Simulation summary

PBEsol+DMFT gives VTa2SiC4 in R3m a linear specific heat coefficient γ of 8.016 mJ/(mol K²). PBEsol+DMFT predicts that cubic Ga4 Mn1 in Im-3m (+2% biaxial strain in the (001) plane, other dimensions held) has a linear specific heat coefficient γ of 20.570 mJ/(mol K²). Experimentally, Ga4 Mn1 (Im-3m) has a Sommerfeld coefficient of 9.15 mJ/(mol K²) (at low temperatures, by relaxation calorimetry, on several crystals glued together). PBEsol+DMFT gives orthorhombic Cu2 Mo1 in Cmcm (on the lattice of TiCu2) a linear specific heat coefficient γ of 7.047 mJ/(mol K²). PBEsol+DMFT gives orthorhombic Ge2 Mo1 in Fddd a linear specific heat coefficient γ of 0.903 mJ/(mol K²). PBEsol+DMFT gives hexagonal Ni7 W1 in P-6m2 (-3% uniaxial strain along [1-100]) a linear specific heat coefficient γ of 21.136 mJ/(mol K²). PBEsol+DMFT gives tetragonal Ca2 Cr1 O4 in I4/mmm (+3% shear strain between [110] and [001]) a linear specific heat coefficient γ of 37.170 mJ/(mol K²). PBEsol+DMFT predicts that tetragonal Sc1 Si1 Ti1 in P4/nmm has a linear specific heat coefficient γ of 7.038 mJ/(mol K²). PBEsol+DMFT predicts that tetragonal Co1 Ir3 in I4/mmm has a linear specific heat coefficient γ of 15.464 mJ/(mol K²). PBEsol+DMFT gives a (110) film of MoMn2Al (about 8 Å thick, with Ga for the outermost Al) a linear specific heat coefficient γ of 51.88 mJ/(mol K²). PBEsol+DMFT predicts that Fe3AlSn2 in P6/mmm has a linear specific heat coefficient γ of 158.16 mJ/(mol K²). PBEsol+DMFT predicts that orthorhombic C1 Hf1 N1 Ti1 in Pmma has a linear specific heat coefficient γ of 4.256 mJ/(mol K²). PBEsol+DMFT gives monoclinic Bi1 Nb2 O6 in C2/m a linear specific heat coefficient γ of 14.976 mJ/(mol K²). PBEsol+DMFT predicts that orthorhombic Au2 Co2 Cu4 Ru1 in Immm has a linear specific heat coefficient γ of 151.56 mJ/(mol K²). PBEsol+DMFT gives Ti5Pb in Cmmm a linear specific heat coefficient γ of 21.870 mJ/(mol K²). PBEsol+DMFT predicts that Co4Cu5 in I4/mmm (on the lattice of Co4Pt5) has a linear specific heat coefficient γ of 181.44 mJ/(mol K²). PBEsol+DMFT gives tetragonal Cr2 In1 in I4/mmm a linear specific heat coefficient γ of 9.903 mJ/(mol K²).